First-principles data

According to r2SCAN, cobalt at the nickel position in rhombohedral NiPdF6 (R-3) (1 in every 4 substituted) has a substitution energy E_sub of -0.29 eV.
At the r2SCAN level, tetragonal Rh4LaB4 (P42/n) shows an ε2 at 3 eV excluding the intraband (Drude) term of 15 and an ε2 at 5 eV excluding the intraband (Drude) term of 8.5.
At the rVV10 level, trigonal ordered In0.5Ga0.5S0.75Se0.25 (P3m1) (under 1.5 GPa) shows a V/N of 24.6 Å³ per atom.
According to HSE06+SOC, tetragonal AlAgGeTe4 (I-4) has an undoped conductivity σ along lattice vector a divided by scattering time τ at 600 K of 0.00045 ×10¹⁸ per Ω m s, an undoped conductivity σ along lattice vector a divided by scattering time τ at 900 K of 0.015 ×10¹⁸ per Ω m s, a c-axis electrical conductivity per relaxation time σ/τ of the undoped material at 600 K of 0.00048 ×10¹⁸ per Ω m s and a c-axis electrical conductivity per relaxation time σ/τ of the undoped material at 900 K of 0.017 ×10¹⁸ per Ω m s.
At the r2SCAN level, the cubic Hf3ScN4 (110) surface (Pm-3m) (terminated by a half-occupied layer of Hf2N2 over ScHfN2) shows an outward shift δz of outer Hf atoms with respect to mid-slab of -0.23 Å and an outward shift δz of outer N atoms with respect to mid-slab of -0.09 Å.
According to MS1, the (100) surface of Ir8Pd (I4/mmm) (8.1 Å film) (remark: doubtful: it includes the strain energy of another functional's geometry) has a surface energy per unit area of 3.36 J m-2.
At the PBEsol+SOC level, cubic PtBiSe (P213) shows an electron-phonon coupling parameter λep of 0.52, a partial λ of the lowest three phonon branches relative to λ_tot of 15 %, a critical temperature for superconductivity of 0.93 K, a Tc^aniso of 1.0 K, a McMillan superconducting critical temperature of 1.1 K and a Tc^AD of 1.1 K. Experimentally, PtBiSe (pyrite type) has a superconducting temperature of 1.45 K.
According to r²SCAN+SOC, orthorhombic InBa11As9 (Iba2) has a magnitude of the valence-band spin splitting of 0.00 meV, a valence-band spin-splitting coefficient α of 0.08 eV Å and a spin-orbit-induced spin splitting in the conduction band of 7 meV.
At the r2SCAN level, Bi5Cu2O12 (C2/m) shows a shear modulus μ of 47.2 GPa, a Young's modulus of 127 GPa, a ν of 0.34, a density ρ of 8.91 g/cm³, a bulk modulus B of 134 GPa and a Ranganathan–Ostoja-Starzewski anisotropy index of 0.51.
At the PET-MAD-S 1.6 (machine-learned potential) level, rhombohedral ordered Cs0.5Rb0.5BrF2 (R-3m) shows a V/N of 22.3 Å³ per atom.
According to r²SCAN+rVV10, tetragonal InHgBr (P4/nmm) has a mean energy of the filled bromine 4p states measured from the Fermi level of -3.97 eV.
At the r2SCAN level, orthorhombic InAu3Ca4 (Pmmm) shows a shear modulus μ of 23.5 GPa, a Young's modulus of 61.1 GPa, a ν of 0.30, a density ρ of 7.31 g/cm³, a bulk modulus B of 50.7 GPa and a Ranganathan–Ostoja-Starzewski anisotropy index of 0.33.
At the r²SCAN+U level, triclinic Li4Mn3FeB4O12 (P1) shows a closest B–O contact distance of 1.37 Å, a closest Li–O contact distance of 1.87 Å, a closest Fe–O contact distance of 1.98 Å and a closest Mn–O contact distance of 2.06 Å.
According to r²SCAN's gap plus its shift to 300 K, by r²SCAN's harmonic phonons, and in part a learned potential's expansion of a structure that it relaxed and DFT didn't, scheelite-type MoSrO4 (using the r²SCAN-relaxed structure) has a theoretical band-gap energy of 3.33 eV.
At the r²SCAN+U level, monoclinic WTl2Cl2F4 (C2/m) shows an avg. spin mag. moment per W (own + induced) of 2 Bohr magnetons.
According to evGW0@r²SCAN, CdHg2ZnTe4 (Pmm2) has a theoretical band-gap energy of 0.71 eV.
According to r²SCAN with HSE06 band edges, interstitial Sr in SrWO4 (P4/nbm) (remark: further charges may be stable) has a no-phonon line energy for hole trapping by the defect in charge state +1 of 3.63 eV, a relaxation energy for hole capture in charge state +1 of 0.91 eV, a ⟨ħω⟩ (h⁺ capture, initial q = +1) of 84 meV, a Huang–Rhys factor (lower bound) for hole capture in the +1 charge state of 10.8, a crossing-point barrier for nonradiative multiphonon hole capture by the center in charge state +1 of 2.03 eV and an emission peak energy for radiative hole capture in charge state +1 of 2.72 eV.
According to LDA, C12H12F12 (P-1) has a V/N of 8.6 Å³ per atom. In experiments on it, the volume is 10.16 Å³/atom (293 K, diffraction).
According to r²SCAN+SOC, electrons in GeAsS (Pnna) has a max. power factor/τ (T = 300 K) of 15 ×10¹⁰ W/(m K² s), a max. power factor/τ (T = 600 K) of 34 ×10¹⁰ W/(m K² s) and a max. power factor/τ (T = 900 K) of 44 ×10¹⁰ W/(m K² s).
At the r2SCAN level, orthorhombic GdF3 (at 600 kelvin) shows a lattice thermal conductivity along the a axis of 2.4 W/mK, a lattice contribution to the b-axis thermal conductivity of 2.4 W/mK and a LTC along the c-axis of 1.8 W/mK.
At the r2SCAN level, LiNdP4O12 (C2/c) (at 600 K) shows a cutoff frequency for 50% of the phonon heat transport in 100 nm grains of 61 cm-1 and a cutoff frequency for 90% of the phonon heat transport in 100 nm grains of 559 cm-1.
According to r²SCAN+rVV10, monoclinic CuI2O6 (P21/m) has a μ0M of 0.092 T.
At the r2SCAN level, trigonal PtTlIO6 (P312) shows an average volume of thallium atoms by Bader partitioning of 31.8 Å³, an average volume of platinum atoms by Bader partitioning of 12.9 Å³, an average volume of iodine atoms by Bader partitioning of 9.2 Å³ and an average volume of oxygen atoms by Bader partitioning of 14.7 Å³.
At the r2SCAN level, tetragonal Ir8Fe (I4/mmm) shows a maximum magnetic moment on an individual atom of 3.07 Bohr magnetons, a μ0M of 0.17 T, a magnitude of the spin polarization at the Fermi level of 17 % and an energy of the lowest non-ferromagnetic order relative to the ferromagnetic state of 103 meV per magnetic atom.
According to r2SCAN, rhombohedral Au4Sc3Y (R-3m) has a width of the energy range where the principal components of Re ε differ in sign of 0.00 eV and an absorptive part ε2 of the interband dielectric function averaged from 800 to 2500 nm of 30.
At the r2SCAN level, monoclinic Ga2SrP2 (P2/m) shows a stiffness coefficient c46 of 6.5 GPa.
According to HSE06, orthorhombic C8H2N10O9 (Fdd2) has a theoretical band-gap energy of 3.84 eV.
At the r2SCAN level, monoclinic Ga8Au3Sr3 (C2/m) shows a resistivity–mean free path product along the worst axis of 31.8 ×10⁻¹⁶ Ω m².
At the r²SCAN+rVV10 shifted to the HSE06 gap level, Ca5Ge2Te2 (Cmce) shows a long-wavelength refractive index of 3.09, an electronic contribution to the dielectric constant of 9.56, a refractive index n (λ = 589 nm) of 4.05, a long-wavelength Δn of 0.148, an optical anisotropy Δn (589 nm) of 0.142 and a threshold energy for direct absorption of 1 per micrometer of 1.66 eV.
According to PBE0, the complex formed by calcium at the hafnium position and nitrogen at the oxygen position in monoclinic HfO2 has a complex binding energy ((Ca_Hf–N_O)^{2+} formed from Ca_Hf^{2-} + N_O^{4+}, energy cost of separating the pair) of 2.71 eV, a complex binding energy ((Ca_Hf–N_O)^{0} formed from Ca_Hf^{2-} + N_O^{2+}, energy cost of separating the pair) of 1.46 eV, a complex binding energy ((Ca_Hf–N_O)^{2-} formed from Ca_Hf^{2-} + N_O^{0}, energy cost of separating the pair) of 0.13 eV and a complex binding energy ((Ca_Hf–N_O)^{3-} formed from Ca_Hf^{2-} + N_O^{-}, energy cost of separating the pair) of -0.79 eV.
According to r²SCAN+rVV10, Amm2 BaTiO3(010) on P21/m Bi2In4S9(001) has an interface separation energy of 1.04 J m-2, a shortest nearest-neighbor distance across the interface of 2.19 Å and an interfacial dipole energy of -1.18 eV.
According to r2SCAN, monoclinic Au6Pd2Mn (C2/m) has a N(EF) with SOC of 0.29 per eV per atom.